Computed values

| crystal | symmetry | case | expt. | theory | remark | result |
|---|---|---|---|---|---|---|
| Pb3Te2Br2 | C2/m | - | - | r2SCAN0 | - | theoretical band gap 2.43 eV |
| Ba2Bi2O5 | P21/c | Ba migration by the vacancy mechanism, charge: 2, path: the easiest that leads in all three directions | - | r2SCAN on a learned potential's paths | - | migration barrier in all three directions 5.65 eV |
| C22H20N6NiS4 | P-1 | - | - | r2SCAN+rVV10 | - | electron mass (at 15° from the normal to the ac plane) 2.8 m_e; electron mass (at 19° from a) 6.4 m_e; electron mass (at 10° from the normal to the ab plane) 36 m_e |
| quartz-type gallium(III) phosphate | - | - | band gap 7.1 eV | evGW0 from r2SCAN | - | least direct gap by evGW0 8.85 eV |
| NiMgLa2O6 | R-3 | - | - | r2SCAN+U | - | volume 11.4 Å³/atom |
| Li3Mg2NpO6 | C2/m | - | - | r2SCAN | - | energy above hull 67 meV/atom; cohesive energy 5.20 eV/atom; density 5.43 g/cm³; formation energy with spin-orbit coupling -2.751 eV/atom |
| Sn3Zn2Sr2 | Cmcm | - | - | r2SCAN | - | reflectance (450 nm) 56 %; reflectance (550 nm) 59 %; reflectance (633 nm) 58 %; reflectance (650 nm) 58 % |
| IrPtGe | F-43m | - | - | vdW-DF-cx | - | density of states within about 0.4 eV of the Fermi level 0.342 states/eV per atom |
| C12H21ClN2O | P-1 | - | - | r2SCAN+rVV10 | - | electrons per atom (filled shells, N 2p) 3.5; band centre from the valence band top (filled shells, N 2p) -6.13 eV; electrons per atom (filled shells, Cl 3p) 5.7; band centre from the valence band top (filled shells, Cl 3p) -1.62 eV |
| ZnPt2Pd8 | C2/m | - | - | r2SCAN | - | net spin moment (with spin-orbit coupling) 0.00 μB per formula unit |
| Rb3BaBiP4O14 | P2_1 | - | - | r2SCAN shifted to the HSE06 gap | - | onset of direct absorption at 1 per μm 6.43 eV; theoretical onset above band gap 0.06 eV; onset of direct absorption at 10 per μm 6.47 eV; direct absorption at 589 nm 0.00 per μm; efficiency of an ideal solar cell 0.5 μm thick by direct absorption 0.0 % |
| Sc4PdPtCu2 | R-3m | - | - | r2SCAN | - | resistivity times mean free path along worst axis 10.2 ×10⁻¹⁶ Ω m² |
| InTe | R-3m | sheet, 1 layer | - | HSE06+D3 | - | cleavage energy 0.17 J/m2 |
| Ga2ZnCuLi4 | P-4m2 | - | - | r2SCAN | - | daylight through a 10 nm film 70 %; width of hyperbolic range 0.00 eV; mean interband ε2 from 800 to 2500 nm 18 |
| MoTi3B4 | Pm | - | - | r2SCAN | - | density 5.64 g/cm³; energy above competing phases -2 meV/atom; cohesive energy 6.44 eV/atom; states at Fermi level 0.39 per eV per atom |
| stannite HgCu2SiTe4 | I-42m | substitutional aluminum impurity at the silicon site (AlSi) | - | r2SCAN+rVV10 with HSE06 band edges | - | transition level above valence band (0/-1) 0.02 eV; transition level below conduction band (0/-1) 0.82 eV |
| Sc6As2P3S | C2/m | - | - | r2SCAN | - | elastic constant (C46) -7.1 GPa |
| HfSi2GeO8 | Cmm2 | - | - | PBEsol | - | lowest optical phonon at the zone centre (negative if imaginary) 50.14 cm⁻¹; mean electronic relative permittivity 4.231; long-wavelength refractive index (mean over directions) 2.057 |
| KPuI6 | R-3 | - | - | r2SCAN+rVV10 | - | energy above hull 140 meV/atom; cohesive energy 2.67 eV/atom; density 4.85 g/cm³; formation energy with spin-orbit coupling -1.035 eV/atom |
| MnB2 | Immm | - | - | r2SCAN | - | mean Bader charge (Mn) 0.60 e; mean Bader charge (B) -0.30 e |
| Sr2BaO3 | Immm | substitutional potassium impurity at the barium site (KBa) | - | r2SCAN with HSE06 band edges | further charges may be stable | emission width at 300 K (electron capture at charge 0) 0.49 eV |
| Y2Ni3PtP4 | P-4m2 | - | - | r2SCAN | - | volume 14.9 Å³/atom |
| AgSc4 | I4/mmm | - | - | r2SCAN | - | colour CIELAB (L*) 75; colour CIELAB (a*) -3; colour CIELAB (b*) 6; colour CIELAB (C*) 7 |
| zircon-type ZrSiO4 | - | vacancy–phosphorus defect pair (VO–PSi) | - | HSE06 | - | transition level above valence band (-1/-3) 5.65 eV; transition level below conduction band (-1/-3) 0.80 eV |
| Y8IrZn2 | C2/m | - | - | r2SCAN | - | field gradient Vzz (Zn) -4.46 ×10²¹ V/m²; field gradient's asymmetry (Zn) 0.46; quadrupole coupling size (Zn) 13.2 MHz; highest NQR line (Zn) 3.80 MHz |
| CsSbBr4 | P2_1/c | - | - | r2SCAN+rVV10 | - | electrons per atom (filled shells, Cs 5p) 6.0; band centre from the valence band top (filled shells, Cs 5p) -7.20 eV; electrons per atom (filled shells, Sb 5s) 1.9; band centre from the valence band top (filled shells, Sb 5s) -7.86 eV; electrons per atom (filled shells, Sb 5p) 2.2; electrons per atom (filled shells, Br 4p) 5.4 |
| hexagonal BN(0001) on a bcc W(111) substrate | - | - | - | r2SCAN+rVV10 | an idealized interface; this method failed its lab check | inverse interface capacitance with frozen ions -6.3 m²/F; added equivalent oxide thickness with frozen ions -2.2 Å |
| URb2As2S6 | C2/m | - | - | r2SCAN+rVV10 | - | volume 29.4 Å³/atom |
| Mo3V3Ge2Si | P-62m | - | - | SevenNet-0 (machine-learned potential) | - | volume 14.8 Å³/atom |
| TiRuAl3 | P3m1 | - | - | r2SCAN | - | volume 16.8 Å³/atom |
| calcium orthosilicate | C2/c | - | - | r2SCAN | - | elastic constant (C46) -6.2 GPa |
| SnAg5Sc6 | Immm | - | - | r2SCAN | metallic, and in good metals electrons carry most of the heat | bulk over shear modulus 2.70; longitudinal sound speed 4.53 km/s; transverse sound speed 2.25 km/s; mean sound speed 2.53 km/s; Debye temperature 275 K; minimum lattice thermal conductivity 0.67 W/(m K) |